Formula & Space group & Method & Remark & Net moment [μB per atom] & experimental value \\
\hline
MgZnPbMnO6 & R3, rhombohedral & HSE & - & 0.3 & - \\
thallium iridium oxide TlIrO3 & R-3, rhombohedral & r²SCAN+rVV10 & - & 0.0 & - \\
lead chromium fluoride PbCrF4 & I4/mcm, tetragonal & r²SCAN+U & - & 0.7 & - \\
Fe-Ir compound FeIr5 & P4/mmm, tetragonal & r²SCAN & - & 0.0 & - \\
lanthanum tantalum copper silicide LaTaCuSi & Amm2, orthorhombic & r²SCAN & the magnetic order is undecided & 0.0 & - \\
silver platinum selenide Ag4PtSe3 & P-3, trigonal & r²SCAN+rVV10 & - & 0.0 & - \\
Ni-Pd-Pt compound Ni4Pd4Pt & I4/mmm, tetragonal & r²SCAN & - & 0.6 & - \\
cesium rubidium ruthenium fluoride CsRb2RuF6 & Pmmn, orthorhombic & r²SCAN & - & 0.1 & - \\
CmPt2 & Fd-3m, cubic & HSE & - & 2.4 & - \\
Y4BiAs2 & Cmcm & r²SCAN+rVV10 & - & 0.0 & - \\
calcite-type vanadium(III) borate & - & BEEF-vdW & - & 0.4 & net moment 0.362 μB/atom (from static magnetisation) \\
Na3La2UTe6 & C2/m & r²SCAN+rVV10 & - & 0.0 & - \\
Cr3V(PO4)6 & P1, triclinic & r²SCAN+U & - & 0.1 & - \\
iron aluminum tungsten oxide FeAlW2O8 & P-1, triclinic & r²SCAN+U & - & 0.0 & - \\
chalcopyrite manganese germanium phosphide & - & B3LYP & in its own antiferromagnetic order & 0.0 & - \\
magnesium manganese antimonide MgMnSb & Pnma, orthorhombic & r²SCAN & - & 0.0 & - \\